First-principles data

| Formula | Space group | System | experimental value | Functional | Remark | Result |
|---|---|---|---|---|---|---|
| osmium germanide (Os3Ge) | No. 221 | lattice parameters set to Fe3Ge values | - | PBEsol+SOC | - | density of states within about 0.2 eV of the Fermi level 1.281 states/eV per atom |
| copper mercury aluminum sulfide (CuHg2AlS4) | No. 82 | - | - | r²SCAN+D4 | - | hole mass (harmonic mean over directions) 0.311 m_e |
| β-AlGaO3/β-Al0.5Ga1.5O3 interface grown on β-Al0.5Ga1.5O3(−201) | - | - | - | a dielectric-dependent hybrid with spin–orbit coupling | this method failed a lab check: barrier for holes | hole barrier from the first layer into the second -0.166 eV |
| CaPtGa2 | Cmcm | (001) surface, 3.5 Å film | - | PET-OMAD-S (machine-learned potential) | - | surface energy 1.16 J/m² |
| barium disulfide | No. 15 | - | volume 29.04 Å³/atom (diffraction) | r²SCAN+rVV10 | - | volume 29.2 Å³ per atom |
| Li-Sn compound Li7Sn2 | No. 65 | conduction electrons | - | r²SCAN with spin–orbit coupling | The undoped crystal's own electrons and holes change the coefficient by 10 μV/K or more up to 10²¹ per cm³ at 300 K, up to 10²¹ at 600 K and up to 10²¹ at 900 K, and the second set's often at heavier doping and lower temperature too. Those values hang on the overlap, and on giving electrons and holes the same relaxation time. r2SCAN can close a real gap. HSE06 gives these bands no gap | Seebeck coefficient at 900 K (doping 1e+18 per cm³) -9 μV/K; Seebeck coefficient at 900 K (doping 1e+19 per cm³) -9 μV/K; Seebeck coefficient at 900 K (doping 1e+20 per cm³) -9 μV/K; Seebeck coefficient at 900 K (doping 1e+21 per cm³) -7 μV/K |
| amorphous Si65Al35 oxynitride with 22% N | - | - | - | r²SCAN+rVV10 | a learned potential made the glass | Cahill-Pohl minimum thermal conductivity at 300 K 1.3 W/(m K); Cahill-Pohl minimum thermal conductivity at high temperature 1.7 W/(m K); longitudinal speed of sound 7.53 km/s; transverse speed of sound 4.40 km/s |
| Pd-Cu-Zn compound Pd6CuZn2 | No. 136 | - | - | r²SCAN | - | states at the Fermi level per eV per atom of its element (Pd 4d) 0.20; states at the Fermi level per eV per atom of its element (Cu 3d) 0.10; states at the Fermi level per eV per atom of its element (Zn 3d) 0.003 |
| Ca7H12Cl2 | No. 174 | evaluated at temperature T = 600 K | - | r²SCAN | - | lattice thermal conductivity 3.2 W/(m K); isotopically pure lattice thermal conductivity 3.2 W/(m K); lattice thermal conductivity in 100 nm grains 2.8 W/(m K); lattice thermal diffusivity 1.2 mm²/s; isochoric heat capacity 2.59 MJ/(m³ K); heat capacity weighted anharmonic linewidth percent of frequency 6.2 |
| SrPdGaGe2 | I-4m2 | - | - | r²SCAN | - | density 6.74 g/cm³ |
| hexagonal lanthanum sesquioxide | - | pair made of an interstitial H atom and a Hf-on-La substitution | - | HSE06 | a level of Hf_La–H_i(-1) may be missing | transition level above valence band (0/-1) 5.05 eV; transition level below conduction band (0/-1) 0.26 eV |
| Mn-Rh-Cu compound Mn2Rh5Cu | No. 139 | - | - | mBEEF | not the ground state; doubtful: it includes the strain energy of another functional's geometry | energy of formation -0.16 eV per atom |
| PtTe2 | P-3m1 | +1% uniaxial strain along [11-20] | - | PET-OMat-S (machine-learned potential) | - | energy relative to the unstrained cell 0.833 meV/atom; uniaxial stress, positive in tension 1.003 GPa |
| La-Cu-Zn compound La3Cu3Zn8 | No. 71 | - | - | r²SCAN | - | states at the Fermi level per eV per atom of its element (La 5d) 1.28; states at the Fermi level per eV per atom of its element (La 4f) 0.11; states at the Fermi level per eV per atom of its element (Cu 3d) 0.091; states at the Fermi level per eV per atom of its element (Zn 3d) 0.011 |
| gallium telluride (Ga7Te10) | No. 155 | - | - | r²SCAN and r²SCAN+rVV10 | - | electronic permittivity 9.02; ionic permittivity 2.77; refractive index 3.00; birefringence 0.118; reflectance below the gap 0.251; electronic polarisability 92.9 Å³ per formula unit |
| Ni9CuGe2 | P4/mmm | - | - | r²SCAN with spin–orbit coupling | - | orbital moments (spins along c, Cu) 0.006 μB; orbital moments (spins along a, Cu) 0.003 μB |